Simulation summary

AgBiO2 (P21/m), at 300 K
functional: r2SCAN+rVV10
median group velocity vg of the heat carriers in the most thermally resistive direction: 1.2 km s⁻¹
median lifetime of heat-carrying phonons along the direction of lowest thermal conductivity: 28 ps

SrCuGe (P6₃/mmc, no. 194), +1.6% (11-20) biaxial strain, out-of-plane dimension fixed
functional: HSE06 hybrid DFT
lowest optical phonon frequency at Γ (imaginary shown as negative): 62.56 1/cm

germanium oxide (GeO₂) (I-42d, no. 122), 300 K
functional: r2SCAN meta-GGA
κL: 10 W/(m K)
monoisotopic lattice thermal conductivity: 11 W/(m K)
lattice thermal conductivity κL for 100 nm grains: 7.5 W/(m K)
lattice thermal diffusivity αL: 5.8 mm²/s
ρc_v: 1.81 MJ/(m³ K)
anharmonic linewidth/frequency (heat-capacity-weighted, %): 1.6
experiment: GeO2 (P42/mnm): thermal conductivity 52.9 W/(m K) (film, 1100 nm, along c, 300 K, time-domain thermoreflectance)

half-Heusler TiPtGe (F-43m), at 3 GPa
functional: GW (G₀W₀@HSE06)
computed smallest direct gap: 2.423 eV

orthorhombic magnesium silicon nitride (Pna2₁, no. 33), Li(Mg) defect
functional: HSE06 hybrid DFT
remark: further charges may be stable
(0/−) defect level above the top of the valence band: 0.72 eV
(0/−) defect level below the bottom of the conduction band: 4.81 eV

TiScBr6 (R-3), on the lattice of TiGaBr6
functional: DFT (PBEsol)
mean density of states in a window of roughly ±0.2 eV centred on EF: 0.681 states/eV per atom
spin polarization around the Fermi energy: 99.97 %
largest local magnetic moment (spin contribution): 0.846 Bohr magnetons

Li₁₂UN₆ (R-3, no. 148)
functional: r2SCAN meta-GGA
effective mass of electrons in the (001) plane: 7.4 m_0
c-axis electron effective mass: 2.7 m_0

ScPtAl (Pnma, no. 62)
functional: r2SCAN meta-GGA
computed bandgap: 0.00 eV

Na3RhH6 (Pnma), holes
functional: r2SCAN+SOC
remark: The holes are so heavy that they may hop rather than move in bands, which the calculation assumes
thermoelectric power (TEP) at room temperature with doping of 1e+18 per cubic centimetre: 820 μV K⁻¹
thermoelectric power (TEP) at room temperature with doping of 1e+19 per cubic centimetre: 622 μV K⁻¹
thermoelectric power (TEP) at room temperature with doping of 1e+20 per cubic centimetre: 423 μV K⁻¹
thermoelectric power (TEP) at room temperature with doping of 1e+21 per cubic centimetre: 221 μV K⁻¹

AgZnAsSe₄ (I-4, no. 82)
functional: r2SCAN meta-GGA
computed bandgap: 1.18 eV

V2GaN (P63/mmc)
functional: r2SCAN meta-GGA
heat of formation: -0.86 eV atom⁻¹

YAmN₂ (R-3m, no. 166)
functional: r2SCAN meta-GGA
interband ε2 at 3 eV: 6.2
interband ε2 at 5 eV: 3.5